Computed values

Q: What does r2SCAN+rVV10 give for C20H13Cl2N3 (space group P-1)?
A: The volume is 10.4 Å³ per atom.

Task: estimate the DFT-r2SCAN result for Ti8Bi9 (space group P4/nmm).
Answer: states at the Fermi level per eV per atom of its element (Ti 3d) 0.90, states at the Fermi level per eV per atom of its element (Bi 6s) 0.013 and states at the Fermi level per eV per atom of its element (Bi 6p) 0.17

Q: What does DFT-r2SCAN give for Sn3PS4F3 (space group R3)?
A: The largest Pockels coefficient is 10.4 pm/V, the largest n3r is 95.2 pm/V and the largest n3r over the permittivity along the field is 7.19 pm/V.

Task: estimate the HSE06 + spin-orbit coupling result for the junction between AlAs0.375Sb0.625 and Hg0.4375Zn0.5625Se0.3125Te0.6875 grown on ZnTe(110) (remark: this method failed a lab check: barrier for electrons).
Answer: electron barrier from the first layer into the second -0.804 eV

Q: What does DFT-HSE06 give for IrSbSe4 (space group C2/m)?
A: The computed layer band gap is 1.32 eV.

Task: estimate the DFT-HSE06 result for C_O in a-Al25Si12.5O62.5 (mean over sites) (remark: this method failed its lab check; a learned potential made the glass; HSE06 spreads holes too much in silica).
Answer: transition level above valence band (-1/-2) 3.98 eV, transition level below conduction band (-1/-2) 1.76 eV, transition level above valence band (+2/0) 2.69 eV, transition level below conduction band (+2/0) 3.04 eV, transition level above valence band (+1/-1) 2.93 eV and transition level below conduction band (+1/-1) 2.81 eV

Task: estimate the DFT-r2SCAN result for Ba2In2O5 (space group C2/m).
Answer: vibrational free energy (50 K) 47 meV/atom, vibrational free energy (100 K) 44 meV/atom, vibrational free energy (200 K) 28 meV/atom, vibrational free energy (298 K) 4 meV/atom, vibrational free energy (600 K) -111 meV/atom and vibrational free energy (1000 K) -321 meV/atom

Task: estimate the DFT-r2SCAN result for ThAg2P2 (space group P-3m1) (at 600 K).
Answer: lattice thermal conductivity (a) 1.3 W/(m K), lattice thermal conductivity (b) 1.3 W/(m K) and lattice thermal conductivity (c) 0.99 W/(m K)

Q: What does HSE06+D3 give for a two-dimensional (2D) nanosheet of Sb2SSe2?
A: The lattice constant a is 3.954 Å, the mean distance to the nearest neighbour is 2.786 Å and the height between the outermost atoms is 6.628 Å.

Task: estimate the DFT-HSE06 result for Bi6OsO12 (space group R-3).
Answer: computed least direct gap 1.06 eV

Q: What does DFT-HSE06 give for KAgUTe3 (space group Cmcm)?
A: The computed band gap is 1.45 eV.

Task: estimate the r2SCAN+rVV10 with HSE06 band edges result for V_Se in W2SeS3 (space group Pm).
Answer: unpaired electrons (charge 0) 0.00 and unpaired electrons (charge -1) 1

Q: What does DD-r2SCANH+SOC give for SrHfO3 (space group Cmcm) (+1.5% biaxial strain in the (001) plane)?
A: The computed smallest direct gap is 5.855 eV.
Experimentally, SrHfO3 (Pnma) has a band gap of 6.1 eV (film, spectroscopic ellipsometry).

Q: What does DFT-r2SCAN give for BiMgO3 (space group R3) (remark: signs depend on the cell's orientation)?
A: The piezoelectric strain coefficient (d11) is 0.1 pC/N, the piezoelectric strain coefficient (d14) is 0.9 pC/N, the piezoelectric strain coefficient (d15) is -4.0 pC/N, the piezoelectric strain coefficient (d22) is 1.8 pC/N, the piezoelectric strain coefficient (d31) is -2.1 pC/N and the piezoelectric strain coefficient (d33) is -1.4 pC/N.

Task: estimate the r2SCAN+rVV10 result for Tl3PuBr8 (space group C222).
Answer: volume 36.4 Å³ per atom

Q: What does DFT-r2SCAN give for PdTaF6 (space group I4/mmm)?
A: The magnetisation is 0.072 T.

Q: What does DFT-PBEsol give for Al_Co in Mg2RuCoSb2 (space group C2/c) (1 in 4)?
A: The density of states within about 0.4 eV of the Fermi level is 0.544 states/eV per atom, the spin polarisation near the Fermi level is -1.48 %, the net spin moment of the cell is 0.745 μB and the largest spin moment on one atom is 0.474 μB.

Q: What does r2SCAN+U give for MnSn(PO4)2 (space group P21/m)?
A: The elastic constant (C46) is 3.1 GPa.

Q: What does r2SCAN+rVV10 give for SrMg3Br8 (space group R-3m)?
A: The hole mass (in the ab plane) is 3.8 m_e and the hole mass (along c) is 0.67 m_e.

Task: estimate the an optimally tuned hybrid (PBE-based, with a spin-orbit correction) result for OsAsP (space group P2/m).
Answer: computed excess of the least direct gap over the band gap, by the optimally tuned hybrid 0.23 eV

Q: What does DFT-r2SCAN give for Sc2CoSb (space group P21/m)?
A: The states at the Fermi level per eV per atom of its element (Sc 3d) is 0.052, the states at the Fermi level per eV per atom of its element (Co 3d) is 0.054, the states at the Fermi level per eV per atom of its element (Sb 5s) is 0.002 and the states at the Fermi level per eV per atom of its element (Sb 5p) is 0.021.

Q: What does DFT-r2SCAN give for Cr3MnRh4 (space group I4/mmm)?
A: The elastic constant (C11) is 263 GPa, the elastic constant (C12) is 117 GPa, the elastic constant (C13) is 158 GPa, the elastic constant (C33) is 254 GPa, the elastic constant (C44) is 143 GPa and the elastic constant (C66) is 138 GPa.

Task: estimate the DFT-PBEsol result for the (311) surface of Rh3In5AlTe (space group Fmm2).
Answer: surface energy 1.09 J/m²

Task: estimate the r2SCAN+rVV10 result for AgC3O2N4H3 (space group P-1).
Answer: field gradient Vzz (Ag) 11.1 ×10²¹ V/m² and field gradient's asymmetry (Ag) 0.55